* BrCl$_{3}$F$_{4}$K$_{2}$Ti$_{2}$ (I4mm): LDA mean density of states in a window of roughly ±0.4 eV centred on E$_{F}$ 0.407 states/eV per atom, DOS spin polarization near E$_{F}$ 92.09 %, maximum site-projected spin moment 0.930 μ_B
* monoclinic TaON(11$\bar{1}$) with a monoclinic Y$_{2}$GeO$_{5}$(10$\bar{1}$) overlayer: r2SCAN+rVV10 work per unit area to separate the interface into two free surfaces 1.57 J m-2, minimum interfacial distance 2.03 angstrom, interfacial dipole energy -0.844 eV
* Fe$_{3}$Zn$_{13}$ (Amm2): r2SCAN mean Bader basin volume V$_{Bader}$ of Fe 12.7 Å³, mean Bader basin volume V$_{Bader}$ of Zn 13.7 Å³
* LiMgN (Pnma), holes: HSE06 + SOC peak thermoelectric power factor per relaxation time at 300 K 33 ×10¹⁰ W/(m K² s), peak thermoelectric power factor per relaxation time at 600 K 73 ×10¹⁰ W/(m K² s), peak thermoelectric power factor per relaxation time at 900 K 100 ×10¹⁰ W/(m K² s)
* RbSrCrF6 (Imma): r2SCAN+U net magnetic moment μ 0.33 μB/atom
* H$_{4}$LiO$_{14}$P$_{4}$V (P$\bar{1}$): r2SCAN+U+rVV10 shifted to the HSE06 gap long-wavelength refractive index 1.61, high-frequency dielectric constant 2.58, n(589 nm) 1.62, Δn (long-wavelength limit) 0.065, birefringence value (Δn) at λ = 589 nm 0.070, reciprocal dispersive power 65
* Co$_{2}$CuHf$_{3}$ (Cmmm): r2SCAN net magnetic moment μ 0.21 μB/atom
* C$_{2}$H$_{6}$Br$_{5}$SeTa (Cmc2$_{1}$), +1.6% biaxial (100) strain at constant perpendicular cell length: r2SCAN+D3(BJ) nearest-neighbor distance averaged over all atoms 1.699 angstrom, minimum first-shell distance around H 1.085 angstrom, maximum first-shell bond length around hydrogen 1.088 angstrom
* spinel Co$_{3}$O$_{4}$(100) on top of tetragonal BaTiO$_{3}$(100): r2SCAN+rVV10 with HSE06 band edges valence band discontinuity ΔE$_{v}$ (positive if higher in the film) -0.365 eV, conduction band discontinuity ΔE$_{c}$ (positive if higher in the film) -0.448 eV
* Ca$_{2}$O$_{8}$P$_{2}$Pd (C2/m), p-type carriers: HSE06 + SOC (remark: The holes are so heavy that they may hop rather than move in bands, which the calculation assumes) peak thermoelectric power factor per relaxation time at 300 K 14 ×10¹⁰ W/(m K² s), peak thermoelectric power factor per relaxation time at 600 K 16 ×10¹⁰ W/(m K² s), peak thermoelectric power factor per relaxation time at 900 K 16 ×10¹⁰ W/(m K² s)
* MgFeAs (P4/nmm): r2SCAN shortest Fe–As distance 2.56 angstrom, shortest Mg–As distance 2.70 angstrom
* P63/mmc Pr(0001) on I41/a CaZnF4(112): r2SCAN+rVV10 minimum interfacial distance 2.48 angstrom, interfacial dipole energy 0.31 eV
* Co$_{2}$Cu$_{2}$SeTe$_{5}$ (Pmmn): a learned potential, on a structure that the potential relaxed and DFT didn't mean atomic volume of the structure optimised with a machine-learned potential and not with DFT 21.97 A^3/atom, formation energy from a machine-learning potential on its own relaxed structure without DFT relaxation -0.162 eV per atom, ΔE$_{MLIP}$ vs. competing phases (MLIP-relaxed, not DFT-relaxed) 67 meV per atom
* Ag$_{3}$P$_{7}$Sn (P2$_{1}$/m): r2SCAN m$_{e}$* at 11° from the ab-plane normal 0.25 m_e, conduction-band effective mass along b 0.44 m_e, m$_{e}$* at 11° from a 1.1 m_e
* Bi$_{4}$GeHg$_{2}$ (P3m1): r2SCAN+rVV10 net magnetic moment μ 0.00 μB/atom
* HfPdAuGa (F-43m): PBEsol min. optical phonon freq. at Γ (imag. as negative) 83.64 1/cm
* CuGaMn$_{4}$Se$_{8}$ (F$\bar{4}$3m): r2SCAN + SOC μ$_{orb}$ of Cu (spins ∥ a) 0.011 μ_B, μ$_{orb}$ of Mn (spins ∥ a) 0.015 μ_B
* a-Al$_{40}$O$_{60}$, Co$_{i}$ center, site average: HSE06 (remark: this method missed its lab check; a learned potential made the glass; only 2 of 6 sites gave a value) E$_{t}$ − E$_{V}$, vertical transition +2 → +3 -1.16 eV, vertical trap depth below the conduction band edge for q = +2 → +3 6.58 eV
* Ca5(AsO4)3F (P-1), holes: r2SCAN + SOC (remark: The holes are so heavy that they may hop rather than move in bands, which the calculation assumes) Seebeck coefficient α for a doping density of 1e+18/cm³ at 600 K 841 μV/K, Seebeck coefficient α for a doping density of 1e+19/cm³ at 600 K 642 μV/K, Seebeck coefficient α for a doping density of 1e+20/cm³ at 600 K 444 μV/K, Seebeck coefficient α for a doping density of 1e+21/cm³ at 600 K 248 μV/K
* BPt (C2/m): HSE06 average volume per atom 11.5 A^3/atom; vs lab value: BPt (P63/mmc): volume = 9.91 Å³/atom (diffraction)
* C$_{3}$Nb$_{2}$Ta$_{2}$ (C2/m): r2SCAN compression modulus 267 GPa
* Ge$_{2}$O$_{12}$STa$_{2}$ (Cc): r2SCAN average volume per atom 15.5 A^3/atom
* Cr/InGaP$_{2}$(110) interface: r2SCAN interfacial energy γ 1.29 J m-2
* FeO$_{4}$Ta (Pbcn): r2SCAN+U largest local spin moment inside an integration sphere 4.02 μ_B, average spin splitting within 1 eV below the valence band maximum 0.025 eV, mean spin splitting ⟨ΔE$_{s}$⟩ of the empty bands (lowest 1 eV) 0.023 eV, energy by which the best altermagnetic configuration is favored over the best non-altermagnetic one 0.3 meV per magnetic atom; vs lab value: FeO4Ta (P42/mnm): ordered moment = 2.96 μB (for Fe, 77 K)